DFT results

formula	space group	system	method	remark	result	measured
hexagonal BeBaGe	P6₃/mmc	-	r2SCAN	-	ρ 4.86 g/cm3; cohesive energy of the solid 3.59 eV atom⁻¹; D(E_F) 0.30 per eV per atom	-
PtCu3	Pm-3m	-	r2SCAN	-	mean Pt on-site force constant 187 N/m; mean Cu on-site force constant 117 N/m	-
tetragonal Mg₄CdSeTe₄	I4/mmm	at 4 GPa	HSE06	-	calculated smallest direct gap 1.034 eV	-
monoclinic Ga₄La₃Ge₄	P2/m	-	r2SCAN	-	ρλ along the worst axis 138 ×10⁻¹⁶ Ω m²	-
amorphous Si94Al6 oxynitride with 13% N	-	-	r²SCAN+rVV10	a learned potential made the glass; this method failed its lab check; its conductivities tend to be low	Allen-Feldman thermal conductivity at 100 K 0.454 W m⁻¹ K⁻¹; Allen-Feldman thermal conductivity at 150 K 0.656 W m⁻¹ K⁻¹; Allen-Feldman thermal conductivity at 200 K 0.800 W m⁻¹ K⁻¹; Allen-Feldman thermal conductivity at 250 K 0.905 W m⁻¹ K⁻¹; Allen-Feldman thermal conductivity at 400 K 1.09 W m⁻¹ K⁻¹; Allen-Feldman thermal conductivity at 500 K 1.16 W m⁻¹ K⁻¹	-
hexagonal Ga₂Y	P6/mmm	(101̄0)-oriented surface, outermost layer half a plane of Y, subsurface Ga	r2SCAN	-	average surface stress (f_xx + f_yy)/2 (positive in tension) 0.6 N/m	-
C8H8N2O2	C2/c	at 3 GPa	r²SCAN+D3(BJ)	without LO-TO splitting	highest phonon wavenumber at q = 0 (without LO–TO splitting) 3236 1/cm	-
NaTl3In2Cl6	C2/m	-	r²SCAN+rVV10 shifted to the HSE06 gap	-	calculated absorption edge offset above E_g 0.04 eV; photon energy hν at the 10 per micron onset of direct absorption 2.89 eV; optical absorption coefficient for vertical transitions at a wavelength of 589 nm 0.00 per μm; photovoltaic efficiency limit of a 0.5 μm film from direct optical transitions 14.6 %	-
LiReO4	P-1	-	r2SCAN	-	atomic volume 14 Å³ per atom	volume = 14.47 Å³/atom (diffraction)
rhombohedral GaRh₂Sr	R3̄m	-	r2SCAN	-	number of electrons in occupied 4d states per Rh atom 8.6; occupied Rh 4d band centre relative to E_F -1.95 eV; number of electrons in occupied 4s states per Ga atom 1.2; occupied Ga 4s band centre relative to E_F -6.75 eV; number of electrons in occupied 4p states per Ga atom 2.1; occupied Ga 4p band centre relative to E_F -2.98 eV	-
hexagonal WZrC	P6̄2m	-	SCAN+rVV10	-	atomic volume 13 Å³ per atom	-
orthorhombic silver indium telluride (AgInTe₂)	Pna2₁	hole carriers	HSE06 with spin–orbit coupling	-	maximum S²σ/τ at 300 K 4.6 ×10¹⁰ W/(m K² s); maximum S²σ/τ at 600 K 13 ×10¹⁰ W/(m K² s); maximum S²σ/τ at 900 K 22 ×10¹⁰ W/(m K² s)	-